Calculated properties

[DFT-PBEsol] MnCuAl2 (P4/mmm, #123): net magnetization = 0.51 μB/atom
[r2SCAN+rVV10] BaCa2Te3 (P-3m1, #164), evaluated at temperature T = 300 K: phonon thermal conductivity = 4.2 W m-1 K-1, lattice thermal conductivity without isotope scattering = 4.4 W m-1 K-1, κL at 100 nm grain size = 2.9 W m-1 K-1, lattice heat diffusivity = 3.7 mm²/s, isochoric heat capacity per unit volume = 1.14 MJ/(m³ K), Cv-weighted anharmonic phonon linewidth as % of frequency = 1.4
[DFT-r2SCAN] bulk Janus 2H-molybdenum sulfide selenide: temperature coefficient of the valence band edge at room temperature (fixed lattice) = 0.00 meV/K, shift of the valence band top due to zero-point vibrations in a fixed cell = 4 meV, fixed-lattice ΔE_VBM(300 K) = 3 meV
[DFT-HSE06] rock salt hafnium mononitride: HSE06 bulk modulus = 288 GPa, modulus of rigidity from HSE06 = 170 GPa, elastic modulus E at the HSE06 level = 426 GPa; vs measured: bulk modulus 260 GPa, shear modulus 202 GPa (cubic), Young's modulus 420 GPa (ceramic, 298 K, 5% porosity)
[r2SCAN+rVV10] Ba3B2Se6 (C2/m, #12): ∂Eg/∂p = -147 meV/GPa, computed band-gap deformation potential dE_g/d ln V = 4.18 eV, computed hydrostatic deformation potential of the lowest direct gap (dE/d ln V) = 1.04 eV, bulk modulus B = 28.4 GPa
[r2SCAN+U] NiPdF6 (R-3, #148): effective density of states in the valence band at room temperature = 6.2e+20 cm^-3, energy separation to the next valence band of the same spin = 0.00 eV, depth of the opposite-spin valence-band top below the VBM = 0.02 eV
[DFT-r2SCAN] TaMnFe (Imma, #74): ΔEf = -0.09 eV/atom
[DFT-r2SCAN] PbAu2F8 (I422, #97): energy separation between the two highest valence bands = 0.17 eV
[DFT-r2SCAN] NbIrGe (Pnma, #62): volume = 15.6 Å³ per atom; vs measured: volume 15.52 Å³/atom (diffraction)
[DFT-r2SCAN] Zn2In2Bi (P4/mbm, #127): per-atom electron population of the occupied Bi(6s) states = 1.8, centre of gravity of the occupied Bi 6s states with respect to the Fermi energy = -10.78 eV, per-atom electron population of the occupied Bi(6p) states = 3.4, centre of gravity of the occupied Bi 6p states with respect to the Fermi energy = -3.06 eV
[DFT-r2SCAN] AuBiAs2 (C2/m, #12): plasma energy ħω_p = 6.18 eV, rms Fermi velocity ⟨v_F²⟩^(1/2) = 10.8 ×10⁵ m/s, λ × ρ0 = 14.7 ×10⁻¹⁶ Ω m², ħω_p,min = 5.50 eV, maximum plasma frequency = 7.29 eV, ρ × λ (best axis) = 10.3 ×10⁻¹⁶ Ω m²
[DFT-r2SCAN] BaAu4Al8Si (P4mm, #99): Au–Al nearest-neighbor distance = 2.58 Å, Al–Si nearest-neighbor distance = 2.65 Å, Ba–Si nearest-neighbor distance = 3.30 Å
[DFT-r2SCAN] praseodymium indate perovskite: me* = 0.42 m0
[PBEsol+DMFT] ilmenite-type zinc metagermanate (R-3, #148), Co dopant on a Zn site (Co_Zn), 1/8 substitution: maximum PM-phase persistent d-shell moment = 2.879 μB, maximum short-time (τ = 0) d-shell moment = 2.901 μB
[DFT-r2SCAN] CaRh3B2 (P6/mmm): width of the hyperbolic region = 0.00 eV, average imaginary part of the interband relative permittivity (800–2500 nm) = 24
[DFT-r2SCAN] ScTiSb (I4/mmm, #139): fractional change in magnetic moment per fractional change in volume = 3.31, bulk modulus B = 82.8 GPa
[r2SCAN with spin–orbit coupling] Mg2TiIr5B2 (P4/mbm), holes (remark: The undoped crystal's own electrons and holes change the coefficient by 10 μV/K or more up to 10²¹ per cm³ at 300 K, up to 10²¹ at 600 K and up to 10²¹ at 900 K, and the second set's often at heavier doping and lower temperature too. Those values hang on the overlap, and on giving electrons and holes the same relaxation time. r2SCAN can close a real gap): highest power factor normalised by the relaxation time at room temperature = 0.73 ×10¹⁰ W/(m K² s), highest power factor normalised by the relaxation time at 600 K = 2.5 ×10¹⁰ W/(m K² s), highest power factor normalised by the relaxation time at 900 K = 5.9 ×10¹⁰ W/(m K² s)
[r2SCAN+rVV10] V(110)/LaP(100) junction, coincidence cell 2: minimum atom–atom distance between film and substrate = 2.36 Å, interface dipole Δ = 1.72 eV
[r2SCAN+D3(BJ)] CuOBr (Pna21, #33): ΔEf = -0.46 eV/atom
[DFT-r2SCAN] Sm9Ga4 (I4/m, #87): K0 = 51 GPa
[DFT-r2SCAN] Sr2CaRhO6 (Fm-3m, #225): TCW = -334 K
[DFT-r2SCAN] BaFe2P2 (I4/mmm): net magnetization = 0.00 μB/atom
[OFR2] Be5Cu (F-43m, #216): ΔEf = -0.06 eV/atom
[r2SCAN+rVV10] C16H14INS (P-1, #2): per-atom electron population of the occupied C(2p) states = 2.8, carbon 2p band centre (filled states only, valence band top at zero) = -5.43 eV, per-atom electron population of the occupied H(1s) states = 0.7, hydrogen 1s band centre (filled states only, valence band top at zero) = -6.33 eV, per-atom electron population of the occupied N(2p) states = 2.8, nitrogen 2p band centre (filled states only, valence band top at zero) = -6.42 eV
[DFT-r2SCAN] GeSi3O8 (P3221, #154), evaluated at temperature T = 600 K: percentage ratio of third-order to harmonic forces under classical thermal sampling = 18, percentage of the inverse lifetime of heat-carrying phonons due to four-phonon collisions = 35, percent of lattice heat conduction due to interband phonon tunneling = 36
[DFT-r2SCAN] Ba2IrPdGa6 (R-3m): absolute value of the nuclear quadrupole coupling constant of palladium = 68.0 MHz, highest NQR transition frequency for Pd = 20.4 MHz, EFG Vzz (Ga) = -10.7 ×10²¹ V/m², quadrupole asymmetry parameter for gallium = 0.38, absolute value of the nuclear quadrupole coupling constant of gallium = 44.1 MHz, highest NQR transition frequency for Ga = 22.6 MHz
[DFT-r2SCAN] PdIn4 (I4/mmm, #139): absolute value of the nuclear quadrupole coupling constant of indium = 208 MHz, highest NQR transition frequency for In = 34.6 MHz
[r2SCAN+rVV10 with HSE06 band edges] Li(100)/FeBO3(10-14) contact (remark: this method failed a lab check: a barrier's change between two metals on one substrate): n-type Schottky barrier = 0.97 eV, p-type Schottky barrier = 2.76 eV
[r2SCAN shifted to the HSE06 gap with spin–orbit coupling] Ca2Bi2O2S3 (C2/m, #12): refractive index (589 nm, 6° from c) = 2.53, refractive index at 589 nm nearly parallel to a* = 3.64, real part of the refractive index for E ∥ b at 589 nm = 3.98
[r2SCAN+rVV10] PbYGaCl6 (P42nm, #102): average Bader volume per Pb atom = 24.5 Å^3, average Bader volume per Y atom = 14.1 Å^3, average Bader volume per Ga atom = 23.2 Å^3, average Bader volume per Cl atom = 34.9 Å^3
[DFT-r2SCAN] ilmenite-type ZnSnO3 (R-3), neutral Sn vacancy, Sn-rich: variation of the total magnetic moment = 0.0 μB
[DFT-r2SCAN] Mg8Ga(001) slab (I4/mmm, #139), d_slab = 8.8 Å: computed bandgap energy = 0.00 eV